When rock-salt ScS is calculated with r2SCAN with the coupling to phonons, the γ (r2SCAN, with SOC correction if any) is 4.56 mJ/(mol K²). Experiment gives it a Sommerfeld coefficient of 5.16 mJ/(mol K²) (below 9 K, from the specific heat, on a polycrystal).
We ran r2SCAN with the coupling to phonons on NbGe2 in Pnma and found that its γ (r2SCAN, with SOC correction if any) is 5.88 mJ/(mol K²). Experimentally, NbGe2 (P6222) has a Sommerfeld coefficient of 7.35 mJ/(mol K²) (by heat capacity, on a single crystal).